DFT results

Q: What does DFT (r2SCAN) give for ordered TiFeNiGa0.5Al0.5 (P-4m2)?
A: The volume is 12.5 Å³/atom.

Task: estimate the hybrid DFT (HSE06) result for LiIrO2 (R-3m).
Answer: volume 9.7 Å³/atom

In experiments on BN (F-43m), the volume is 5.91 Å³/atom (diffraction).
Task: estimate the PET-OMat-S+D3(BJ) (machine-learned potential) result for BN (F-43m).
Answer: volume 5.8 Å³/atom

Q: What does DFT (r2SCAN) give for La2PtCu3 (Fmmm)?
A: The volume is 21.1 Å³/atom.

Q: What does MACE-MPA-0 (machine-learned potential) give for Nb6MoPd (Cmmm) (at 6 GPa)?
A: The volume is 17.0 Å³/atom.

Q: What does hybrid DFT (HSE06) give for Ge3C (P63mc)?
A: The volume is 17.1 Å³/atom.

Q: What does DFT (r2SCAN) give for PbHg3Se2Te2 (Cm)?
A: The volume is 32.8 Å³/atom.

Q: What does DFT (r2SCAN) give for a configurationally random alloy of PtxPd1−xGe (x = 0.5) (Pnma)?
A: The volume is 16.3 Å³/atom.

Q: What does DFT (r2SCAN) give for Al3BP2As2 (Pmm2)?
A: The volume is 19.3 Å³/atom.

Q: What does HSEsol give for Co4AgRuAl4 (P2/m) (remark: doubtful)?
A: The volume is 13.3 Å³/atom.

Q: What does GFN1-xTB (tight binding) give for MoSnPt3Se10 (P3m1)?
A: The volume is 19.0 Å³/atom.

Q: What does rev-vdW-DF2 give for TaPtSe4 (P-3m1) (1 + 1 superlattice)?
A: The volume is 22.2 Å³/atom.

Task: estimate the DFT (r2SCAN) result for Ca2Y3Pt4 (P21/c).
Answer: volume 23.6 Å³/atom

Q: What does DFT (r2SCAN) give for Nb2H3 (Fdd2)?
A: The volume is 8.8 Å³/atom.

Q: What does DFT-PBEsol give for Ba2MnNbO6 (Fm-3m) (spins ferromagnetic)?
A: The volume is 13.0 Å³/atom.

Task: estimate the DFT (r2SCAN) result for La2RuZn2 (C2/m).
Answer: volume 23.6 Å³/atom

Task: estimate the DFT (r2SCAN) result for CrFe2Ni2 (P-1).
Answer: volume 11.6 Å³/atom

Task: estimate the DFT (r2SCAN) result for CaSr2PdO5 (Immm).
Answer: volume 14.4 Å³/atom

Task: estimate the DFT (r2SCAN) result for Sr5Zn2Sn (I4/mcm).
Answer: volume 36.1 Å³/atom

Experimentally, ErCrO4 (I41/amd) has a volume of 12.89 Å³/atom (diffraction).
Task: estimate the DFT (r2SCAN) result for zircon-type ErCrO4.
Answer: volume 12.8 Å³/atom

Task: estimate the SOGGA result for ZnRhTe (F-43m).
Answer: volume 18.6 Å³/atom

Q: What does PET-OMat-S (machine-learned potential) give for Pt9AuSn2 (P4/mmm) (+2% biaxial strain in the (001) plane)?
A: The volume is 16.7 Å³/atom.

Task: estimate the DFT (r2SCAN) result for La6Mg4Pd13 (Im-3m).
Answer: volume 20.7 Å³/atom

Task: estimate the r2SCAN+rVV10 result for Rb2HfBr4F2 (C2/m).
Answer: volume 27.9 Å³/atom